Calculated properties

Compound & Space group & Case & Functional & Result & expt. \\
\hline
TiNb & P4/nmm & - & r2SCAN meta-GGA & ħω_p (intraband, unscreened) 5.19 eV; lowest plasmon excitation energy 10.29 eV; localized surface plasmon resonance quality factor −ε1/ε2 at 633 nm 0.38; solar absorptivity of the opaque material 34 %; visible transmittance T_vis at a film thickness of 10 nm 29 %; mean imaginary part of the interband dielectric function from 800 to 2500 nm 54 & - \\
NaNiFeF6 & P-31c & - & r2SCAN+U & E_hull 14 meV atom⁻¹; crystallographic density Dx 3.68 g/cm^3 & - \\
B3C2N5 & P3m1 & - & HSE06 hybrid DFT & calculated minimum vertical gap between the valence and conduction bands 2.88 eV & - \\
La2Zr2O5Te2 & I4/mmm & - & CAM-B3LYP & calculated band gap Eg 4.51 eV & - \\
CuAl3P2Se2 (114) surface & P-4m2 & CuAl3P2Se2-terminated, with CuAl3P2Se2 beneath & r2SCAN meta-GGA & outward relaxation of surface P atoms relative to the slab center 0.13 Å; outward relaxation of surface Cu atoms relative to the slab center -0.56 Å & - \\
BaYCuTeSe2 & Cmcm & - & HSE06 + SOC & a-axis electrical conductivity per relaxation time σ/τ of the undoped material at 600 K 1.8e-05 ×10¹⁸ per Ω m s; a-axis electrical conductivity per relaxation time σ/τ of the undoped material at 900 K 0.0024 ×10¹⁸ per Ω m s; undoped electrical conductivity over relaxation time along the b axis at 600 K 3.7e-06 ×10¹⁸ per Ω m s; undoped electrical conductivity over relaxation time along the b axis at 900 K 0.00051 ×10¹⁸ per Ω m s; σcc/τ at zero doping and T = 600 K 8e-06 ×10¹⁸ per Ω m s; σcc/τ at zero doping and T = 900 K 0.0011 ×10¹⁸ per Ω m s & - \\
Nb3Ir & Pm-3n & +1.2% biaxial strain in the (111) plane & MACE-MPA-0 (machine-learned potential) & average volume per atom 17.6 Å³/atom & unstrained Nb3Ir (Pm-3n): volume = 16.92 Å³/atom (diffraction) \\
Zr4NbCN4 & R3m & - & DFT (PBEsol) & average volume per atom 11.7 Å³/atom & - \\